Q: What does DFT (PBE) give for WC-type molybdenum monocarbide (P = 5 GPa)?
A: The density of states within about 0.2 eV of the Fermi energy is 0.211 states/eV per atom and the average Fermi velocity is 5.636 10⁵ m/s.

Q: What does G0W0 with the Bethe-Salpeter equation (from r2SCAN) give for monoclinic K<sub>2</sub>CaSnO<sub>4</sub> (C2/m, No. 12)?
A: The computed G0W0+BSE optical gap is 4.18 eV, the lowest direct exciton energy (G0W0+BSE) is 4.18 eV and the computed E<sub>b</sub> of the optical-gap exciton is 0.51 eV.

Task: estimate the DFT (PBE) result for zinc-blende beryllium monosulfide (+3% axial strain along [111] at fixed cross-section).
Answer: lowest ω<sub>opt</sub>(Γ) (< 0 if imaginary) 514.1 1/cm

Q: What does DFT (PBEsol) give for rock-salt TiC (Fm-3m) (at 3 GPa)?
A: The lattice parameter a is 4.278 angstrom, the crystal density is 5.081 g cm⁻³, the avg. NN distance r<sub>NN</sub> is 2.139 angstrom, the d<sub>min</sub>(C–first shell) is 2.139 angstrom, the maximum distance from C to its first-shell neighbors is 2.139 angstrom and the ΔV/V is -1.089 %.
When TiC (Fm-3m) at ambient pressure is measured, a = 4.32 Å and the density is 4.9 g/cm³ (whisker).

Task: estimate the DFT (r2SCAN) result for cubic Ti<sub>2</sub>RuOs<sub>3</sub>Ge<sub>2</sub> (Pn-3m, No. 224).
Answer: crystal density 13.53 g cm⁻³, E<sub>compound</sub> − E<sub>competing</sub> phases 0 meV per atom, atomisation energy per atom 6.49 eV/atom and D(E<sub>F</sub>) 0.01 per eV per atom

Task: estimate the DFT-LDA result for lithium niobite (LiNbO<sub>2</sub>) ((0001) plane strained biaxially by +0.75%).
Answer: cell volume per atom 9.2 Å^3/atom
Experimentally, unstrained LiNbO2 (P63/mmc) has a volume of 9.66 Å³/atom (diffraction).

Task: estimate the DFT (PBE) result for monoclinic CoPtNi<sub>2</sub> (P2/m, No. 10).
Answer: cell volume per atom 12.3 Å^3/atom

Task: estimate the DFT (r2SCAN) result for rhombohedral barium metatitanate (+1.5% [0001] uniaxial strain).
Answer: effective mass of electrons 1.06 m₀
Experiment gives BaTiO3 (P4mm) an electron mass of 6.5 m_e (n-type).

Q: What does DFT (r2SCAN) give for TaN (P-62m) (at 9 GPa)?
A: The basal-plane ρ<sub>e</sub>-ph at 300 K is 10.20 μΩ-cm, the c-axis electron-phonon resistivity at 300 K is 10.60 μΩ-cm, the λ<sub>ep</sub> is 0.110 and the electron mean free path λ (300 K) is 36.84 nm.
As measured, TaN (ε, P-62m) at ambient pressure has a resistivity of 128 μΩ cm.

Task: estimate the r2SCAN with independent particles and HSE06's gap, at long wavelengths result for orthorhombic ThSeS (Pnma, No. 62) (gap: HSE06, wavelength: 589, thickness: 500).
Answer: static refractive index in the independent-particle approximation 2.97 and independent-particle birefringence Δn in the long-wavelength limit 0.046

Task: estimate the DFT (r2SCAN) result for Ba3P4O13 (P1).
Answer: magnetic moment 0.00 μB/atom

Task: estimate the DFT (PBEsol) result for tetragonal BGaP<sub>2</sub> (P-4m2, No. 115).
Answer: Voigt–Reuss–Hill shear modulus 83.85 GPa, polycrystalline Young's modulus (Hill) 203.4 GPa, C<sub>11</sub> 235.6 GPa, C<sub>12</sub> 35.16 GPa and C<sub>13</sub> 73.40 GPa